With PBEsol, we obtain for vacancy-ordered double perovskite rubidium hexachlorotitanate (Fm-3m) (remark: doubtful) a harmonic average of the effective mass of holes over crystal directions of 1.504 m₀.
Calculations on TiOS (P213) (on the lattice of ZrOS) with mBJ yield a harmonic average of the effective mass of holes over crystal directions of 0.820 m₀.
Calculations on K2CaMgF6 (Fm-3m) with r²SCAN (remark: doubtful) yield a harmonic average of the effective mass of holes over crystal directions of 3.307 m₀.
With r²SCAN, we obtain for rhombohedral InGaN2 (R-3m) a harmonic average of the effective mass of holes over crystal directions of 0.602 m₀.
Experimentally, ZnTe (F-43m) at ambient pressure has a shear modulus of 23.4 GPa and a Young's modulus of 61.1 GPa. Experimentally, ZnTe (zinc blende, F-43m) at ambient pressure has a hole mass of 0.6 m_e (single value). With PBEsol, we obtain for wurtzite zinc telluride (P6_3mc) (external pressure of 1.5 GPa) a harmonic average of the effective mass of holes over crystal directions of 0.234 m₀, an arithmetic mean of the Voigt and Reuss shear moduli of 23.77 GPa, an aggregate Young's modulus Y (VRH) of 62.59 GPa, a stiffness matrix element C11 of 91.20 GPa and a stiffness matrix element C12 of 43.65 GPa.
Calculations on trigonal SrMg2N2 (P-3m1) (biaxially strained by +1.6% in the (0001) plane, cell otherwise fixed) with PBE yield a harmonic average of the effective mass of holes over crystal directions of 0.350 m₀ and a mean in-plane stress σ_∥ (positive = tensile) of 3.327 GPa.
In experiments on GaAs (F-43m), the hole mass is 0.48 m_e (zincblende, 298 K). With PBE, we obtain for zinc-blende gallium arsenide (F-43m) a harmonic average of the effective mass of holes over crystal directions of 0.061 m₀.
Calculations on layered α-lithium aluminate (under biaxial strain of +0.8% in the (11-20) plane) with r²SCAN (remark: doubtful) yield a harmonic average of the effective mass of holes over crystal directions of 1.719 m₀.
Calculations on tetragonal YGaN2 (P-4m2) (under biaxial strain of +1.5% in the (110) plane) with PW91 yield a harmonic average of the effective mass of holes over crystal directions of 1.479 m₀, a total energy per atom referenced to zero strain of 2.189 meV per atom and a mean in-plane stress σ_∥ (positive = tensile) of 1.508 GPa.
With PBE, we obtain for rhombohedral In3AlO6 (R3) (remark: doubtful) a harmonic average of the effective mass of holes over crystal directions of 1.681 m₀.
With r2SCAN+D3(BJ), we obtain for rock-salt potassium chloride (external pressure of 8 GPa) a harmonic average of the effective mass of holes over crystal directions of 1.235 m₀.
With PBE, we obtain for tetragonal Ba2SeO (P4/mmm) (remark: doubtful) a harmonic average of the effective mass of holes over crystal directions of 1.194 m₀.